DFT results

Compound & Symmetry & System & Method & Remark & Result & expt. \\
\hline
CaBi6O4(PO4)4 & P-1 & free carriers (electrons) & r2SCAN + SOC & - & (S²σ/τ)_max at T = 300 K 9.3 ×10¹⁰ W/(m K² s); (S²σ/τ)_max at T = 600 K 12 ×10¹⁰ W/(m K² s); (S²σ/τ)_max at T = 900 K 12 ×10¹⁰ W/(m K² s) & - \\
InGaSe (In fraction 0.104) & P63/mmc & randomly mixed alloy & r2SCAN+rVV10 & - & mixing energy per atom (ΔE_mix) 5.3 meV per atom; regular-solution interaction parameter 0.114 eV per shared site; crystal density 5.07 g/cm3; excess volume relative to Vegard's law 0.2 % & - \\
copper(I) dicyanamide (CuC2N3) & Cmcm & Cu vacancy defect (v_Cu), μi fixed by the host's decomposition phases & r2SCAN+rVV10 with HSE06 band edges & - & charge-state 0 formation energy (EF at the VB maximum) 1.44 eV; charge-state -1 formation energy (EF at the VB maximum) 2.83 eV & - \\
MnP-type PdSi & Pnma & - & phonons alone in r2SCAN, at 300 K & - & electron MFP at 300 K (r²SCAN, incl. SOC correction if any) 9.6 nm; ρph(300 K) from r2SCAN with any SOC correction 14.95 μΩ·cm & - \\
La3Pd2Pt & Cmmm & - & r2SCAN & - & real part of the dielectric function at 633 nm 5.9; Im(ε) at 633 nm 17 & - \\
TiSi2-type titanium digermanide (001) & - & 10.9-Å-thick slab & LDA & - & E_vac − EF 4.3 eV & - \\
germanium dioxide (GeO2) & Ibam & P = 6 GPa & rVV10 & doubtful: it relaxed to a cell whose proportions differ from the given one's by over 8% & computed direct band gap 2.013 eV & GeO2 (rutile, P42/mnm) at ambient pressure: band gap 4.68 eV (10 K, optical absorption) \\
Mg3Hf2Ni2 & Cmmm & - & r2SCAN & - & unscreened Drude plasma frequency ħω_p 4.14 eV; minimum Drude plasma frequency over polarization directions 2.79 eV; lowest plasmon frequency 13.79 eV; quasi-static Q_LSPR (−ε1/ε2) at 633 nm 0.37; αs (opaque sample) 36 %; light transmittance τv of a 10 nm layer 26 % & - \\
Ti2Ru3As2 & R3m & - & r2SCAN & - & Ti RMS displacement per axis at 0 K 0.040 angstrom; Ru RMS displacement per axis at 0 K 0.032 angstrom; As RMS displacement per axis at 0 K 0.037 angstrom & - \\
alpha-lithium iodate & - & - & r2SCAN, corrected for spin-orbit coupling & - & formation energy -1.0 eV per atom & formation enthalpy -120.31 kcal/mol (298 K) \\
cubic TiNiSn(110) on tetragonal BaTiO3(110) & - & - & r2SCAN+rVV10 & - & ideal work of separation 2.18 J m-2; shortest nearest-neighbour distance across the interface 1.83 angstrom; interfacial dipole energy 1.12 eV & - \\
Na3Bi2ScSe6 & C2/m & - & HSE06 & - & computed E_gap 2.2 eV & - \\